1. Eu4B4O11F2 in C2/c: r2SCAN zz component of the F electric-field-gradient tensor in its principal axis system -2.11 ×10²¹ V/m², asymmetry parameter η of the F EFG tensor 0.58
2. Bi3InSn2Se8 in C2/m, Zr on In's site, in the growth that favours it most: r2SCAN+rVV10 with HSE06 band edges E_form (E_F at midgap) 0.00 eV
3. orthorhombic Sr₃Si₅ in Cmcm: r2SCAN density of states at the Fermi level 0.39 per eV per atom
4. chalcopyrite GaAlAs₂, at T = 600 K: r2SCAN cubic anharmonic force as a percentage of the harmonic force at classical thermal displacements 23, percentage share of four-phonon interactions in the scattering of heat-conducting phonons 16, wave-like tunneling share of κ_L in percent 1
5. monoclinic SrCu(OH)₄·H₂O in P2/c: r2SCAN E_above_hull 8 meV per atom, cohesive energy E_c 3.98 eV/atom, mass density 3.13 g/cc
6. ZrPt in Cmcm: BEEF-vdW average volume per atom 19.5 Å³ per atom; vs measured: ZrPt (Pm-3m): volume 18.13 Å³/atom (diffraction)
7. Ba2Zn7F18 in P-1: r2SCAN highest lattice vibrational frequency 527 1/cm, maximum ω_LO(Γ) 525 1/cm, mean phonon frequency 242 1/cm, equivalent Debye temperature for the first phonon frequency moment 464 K, widest gap in the phonon density of states 0 1/cm, zero-point vibrational energy (ZPVE) 45.0 meV per atom
8. rhombohedral Na₄LiPa₃S₈ in R3̄m: r2SCAN Drude plasma frequency 0.84 eV, root-mean-square Fermi velocity 1.26 ×10⁵ m/s, ρλ 96.7 ×10⁻¹⁶ Ω m², smallest principal plasma frequency 0.67 eV, largest intraband plasma frequency 0.92 eV, ρλ product along the best axis 83.0 ×10⁻¹⁶ Ω m²
9. orthorhombic CeIn₂WO₈ in Cmmm: r2SCAN shifted to the HSE06 gap index of refraction for a-polarized light (589 nm) 2.26, refractive index at 589 nm for light polarized along b 2.05, refractive index along the c axis at 589 nm 2.24
10. CaRh3GaGe in P-6m2: PET-MAD-S 1.6 (machine-learned potential) (remark: without LO-TO splitting) top zone-centre optical mode 285 1/cm
11. monoclinic Gd₂Si₂O₇ in P2₁/c, (010) surface, 5.5 Å thick film: HSE06 theoretical band-gap energy 5.11 eV
12. Ca2Zn5Ga in Cmcm: r2SCAN density of states at the Fermi level 0.48 per eV per atom